Simulation summary

According to r2SCAN meta-GGA, W3Mo (P4/mmm) has a wavenumber of the lowest-lying optical phonon at the Brillouin zone centre (negative if imaginary) of 124.2 cm-1, an orientation-averaged linear thermal expansion coefficient αL(300 K) of 4.504 ppm/K, a linear thermal expansivity normal to the c-axis at 300 K of 4.378 ppm/K, a linear thermal expansivity along c at 300 K of 4.757 ppm/K, a mode-averaged Grüneisen parameter at T = 300 K of 1.678 and a constant-pressure heat capacity at 300 K of 95.80 J/(mol K).

Measurements on TaB2 (P6/mmm) find a linear thermal expansion coefficient of 8.5 10⁻⁶/K (mean coefficient, dilatometry), a linear thermal expansion coefficient of 5.85 10⁻⁶/K (polycrystal, in the basal plane, 298 to 1023 K, high-temperature X-ray diffraction), a linear thermal expansion coefficient of 7.14 10⁻⁶/K (polycrystal, along c, 298 to 1023 K, high-temperature X-ray diffraction) and a heat capacity of 11.5 cal/(mol K). At the DFT (PBEsol) level, tantalum diboride (TaB2) (No. 166) shows a wavenumber of the lowest-lying optical phonon at the Brillouin zone centre (negative if imaginary) of 340.0 cm-1, an orientation-averaged linear thermal expansion coefficient αL(300 K) of 4.353 ppm/K, a linear thermal expansivity normal to the c-axis at 300 K of 4.441 ppm/K, a linear thermal expansivity along c at 300 K of 4.175 ppm/K, a mode-averaged Grüneisen parameter at T = 300 K of 1.210 and a constant-pressure heat capacity at 300 K of 53.04 J/(mol K).

According to DFT (PBEsol), the Ta-Cr compound Ta3Cr (No. 123) has a wavenumber of the lowest-lying optical phonon at the Brillouin zone centre (negative if imaginary) of 119.8 cm-1, an orientation-averaged linear thermal expansion coefficient αL(300 K) of 7.082 ppm/K, a mode-averaged Grüneisen parameter at T = 300 K of 1.803, a constant-pressure heat capacity at 300 K of 100.04 J/(mol K) and a S_298.15 of 146.56 J/(mol K).

At the PET-OMAD-S (machine-learned potential) level, ordered PbSe0.5Te0.5 (No. 166) shows a wavenumber of the lowest-lying optical phonon at the Brillouin zone centre (negative if imaginary) of 46.89 cm-1, an orientation-averaged linear thermal expansion coefficient αL(300 K) of 14.00 ppm/K, a mode-averaged Grüneisen parameter at T = 300 K of 1.350, a constant-pressure heat capacity at 300 K of 50.16 J/(mol K) and a S_298.15 of 107.40 J/(mol K).

According to DFT (PBEsol), the Nb-Cu compound NbCu3 (No. 139) has a wavenumber of the lowest-lying optical phonon at the Brillouin zone centre (negative if imaginary) of 174.0 cm-1, an orientation-averaged linear thermal expansion coefficient αL(300 K) of 11.24 ppm/K, a mode-averaged Grüneisen parameter at T = 300 K of 2.072, a constant-pressure heat capacity at 300 K of 96.96 J/(mol K) and a S_298.15 of 134.92 J/(mol K).

According to r2SCAN meta-GGA, the Ca-Mg-Sn compound CaMgSn (No. 62) has a wavenumber of the lowest-lying optical phonon at the Brillouin zone centre (negative if imaginary) of 66.98 cm-1, an orientation-averaged linear thermal expansion coefficient αL(300 K) of 15.37 ppm/K, a mode-averaged Grüneisen parameter at T = 300 K of 1.393, a constant-pressure heat capacity at 300 K of 72.75 J/(mol K) and a S_298.15 of 106.41 J/(mol K).

According to r2SCAN meta-GGA, ordered AlP0.6As0.4 (No. 119) has a wavenumber of the lowest-lying optical phonon at the Brillouin zone centre (negative if imaginary) of 82.05 cm-1, an orientation-averaged linear thermal expansion coefficient αL(300 K) of 3.299 ppm/K, a mode-averaged Grüneisen parameter at T = 300 K of 0.515, a constant-pressure heat capacity at 300 K of 42.18 J/(mol K) and a S_298.15 of 46.74 J/(mol K).

According to r2SCAN meta-GGA, barium metatantalate (BaTa2O6) (No. 162) has a wavenumber of the lowest-lying optical phonon at the Brillouin zone centre (negative if imaginary) of 26.57 cm-1, an orientation-averaged linear thermal expansion coefficient αL(300 K) of 4.822 ppm/K, a mode-averaged Grüneisen parameter at T = 300 K of 0.604, a constant-pressure heat capacity at 300 K of 171.99 J/(mol K) and a S_298.15 of 212.94 J/(mol K).

At the DFT (PBEsol) level, the calcium magnesium carbide Ca6Mg2C (No. 225) shows a wavenumber of the lowest-lying optical phonon at the Brillouin zone centre (negative if imaginary) of 45.75 cm-1, an orientation-averaged linear thermal expansion coefficient αL(300 K) of 16.70 ppm/K, a mode-averaged Grüneisen parameter at T = 300 K of 0.991, a constant-pressure heat capacity at 300 K of 219.69 J/(mol K) and a S_298.15 of 319.86 J/(mol K).

At the r2SCAN meta-GGA level, AlB3P3As (No. 6) shows a wavenumber of the lowest-lying optical phonon at the Brillouin zone centre (negative if imaginary) of 107.8 cm-1, an orientation-averaged linear thermal expansion coefficient αL(300 K) of 3.892 ppm/K, a mode-averaged Grüneisen parameter at T = 300 K of 0.752, a constant-pressure heat capacity at 300 K of 139.44 J/(mol K) and a S_298.15 of 113.28 J/(mol K).

At the DFT (PBEsol) level, the W-Ru-Pt compound W2RuPt (No. 123) shows a wavenumber of the lowest-lying optical phonon at the Brillouin zone centre (negative if imaginary) of 120.5 cm-1, an orientation-averaged linear thermal expansion coefficient αL(300 K) of 6.306 ppm/K, a linear thermal expansivity normal to the c-axis at 300 K of 5.981 ppm/K, a linear thermal expansivity along c at 300 K of 6.958 ppm/K, a mode-averaged Grüneisen parameter at T = 300 K of 2.336 and a constant-pressure heat capacity at 300 K of 98.00 J/(mol K).

According to DFT (PBEsol), the zirconium telluride ZrTe4 (No. 124) has a wavenumber of the lowest-lying optical phonon at the Brillouin zone centre (negative if imaginary) of 62.36 cm-1, an orientation-averaged linear thermal expansion coefficient αL(300 K) of 12.46 ppm/K, a mode-averaged Grüneisen parameter at T = 300 K of 0.829, a constant-pressure heat capacity at 300 K of 123.15 J/(mol K) and a S_298.15 of 211.65 J/(mol K).